Fe2O3 (C2/m) / r2SCAN+U / largest atom-resolved magnetic moment: 3.96 μ_B / saturation magnetic polarisation Js: 0.53 T / lowest energy among non-FM spin configurations, referenced to FM: -271 meV per magnetic atom; vs lab value: Fe2O3 (α, corundum, R-3c): ordered moment = 5 μB (for Fe); Fe2O3 (γ, spinel, Fd-3m): saturation magnetisation = 0.52 T (293 K)
Ce3 I3 Tc1 (P2₁/m) / r2SCAN+rVV10 / first-neighbor distance r(Ce–Tc): 2.23 Å / first-neighbor distance r(Ce–I): 3.17 Å
Ca2MgZn16 (R3m) / r²SCAN / number of electrons in occupied 3d states per Zn atom: 10 / occupied Zn 3d band center relative to the Fermi level: -7.73 eV
F1 La1 Po1 (P6₃/mmc) / r2SCAN shifted to the HSE06 gap + SOC / ordinary-ray index of refraction at a wavelength of 589 nm: 3.21 / index of refraction for c-polarized light (589 nm): 3.49
La3 Tl1 (Pm3̄m) / DFT-LDA / volume per atom: 30 Å^3/atom; vs lab value: volume = 32.39 Å³/atom (diffraction)
4H-SiC (P63mc), Mg on Si's site next to Mg on Si's site / HSE (remark: Mg_Si–Mg_Si can rearrange into a lower defect; shallow levels aren't counted) / highest stable charge state: 1 e
S3 Th1 (Cmcm) / r2SCAN+rVV10 / shortest S–S bond length: 2.10 Å / first-neighbor distance r(Th–S): 2.84 Å
V2CoMg (F-43m) / WC / electronic density of states near the Fermi level (within about 0.2 eV): 0.527 states/eV per atom / ⟨vF⟩: 1.707 10⁵ m/s / spin polarisation near the Fermi level: -47.08 % / maximum spin magnetic moment on a single atom: 1.827 μ_B